The first ionization potential of P is 10.49 eV.

S has a first ionization potential of 10.36 eV.

Cl has a first ionization potential of 12.97 eV.

The measured first ionization potential of Ar is 15.76 eV.

What is the first ionization potential of K? It is 4.34 eV.

What is the first ionization potential of Ca? It is 6.11 eV.

The first ionization potential of Sc is 6.56 eV.

The first ionization potential of Ti is 6.83 eV.

V has a first ionization potential of 6.75 eV.

Tables give the first ionization potential of Cr as 6.77 eV.